Computed values

β-cristobalite silica in I-42d, at 8 GPa by Tersoff (force field) → average volume per atom 14.4 Å³/atom; vs experiment: SiO2 (P3221) at ambient pressure: volume = 12.58 Å³/atom (298 K, diffraction)
K2TlSbI6 in R3 by r²SCAN → average volume per atom 47.2 Å³/atom
Nb2CIn MAX phase by GGA-PBE → average volume per atom 15.9 Å³/atom
Nb4Al2CN in P-3m1 by PET-MAD-S 1.6 (machine-learned potential) → average volume per atom 14.3 Å³/atom
ordered BeSe0.75S0.25 in P-43m by PET-OMAD-S (machine-learned potential) → average volume per atom 16.2 Å³/atom
V3AlB2 in Pmmn by r²SCAN → average volume per atom 10.7 Å³/atom
KSrSb in Pnma by r²SCAN → average volume per atom 40.1 Å³/atom
NaInGeTe4 in I-4 by GGA-PBEsol → average volume per atom 34.1 Å³/atom